Crystal  Space group  System  Method  Volume [Å³/atom]  experimental value
Ca₈PdAu₅  I4̄, tetragonal  -  r²SCAN  26  -
CSi₇  R3, rhombohedral  -  r²SCAN  16  -
VIrSn  F4̄3m, cubic  -  r²SCAN  18  -
Y₆Sn₂SbSe₃  C2/m, monoclinic  -  r2SCAN+rVV10  27  -
TaNbIn  I4mm, tetragonal  -  r²SCAN  19  -
FePt₂  Immm, orthorhombic  -  r²SCAN  14  -
RbLaIn2Cl6  R3  +0.8% biaxial strain in the (10-10) plane  r2SCAN+rVV10+SOC  33  -
CdAs2  I4122  +1% biaxial strain in the (110) plane  GGA-PBEsol  25  -
Zn3Zr2TiN6  P31m  -  HSE  12  -
In₃Al₂N₃As₂  R3m, rhombohedral  at p = 1.5 GPa  r2SCAN+SOC  18  -
MnFeP₄O₁₂  C2/c, monoclinic  -  r2SCAN+U  12  -
SbF3  P63/mmc  -  LDA  12  SbF3 (Ama2): volume = 16.76 Å³/atom (diffraction)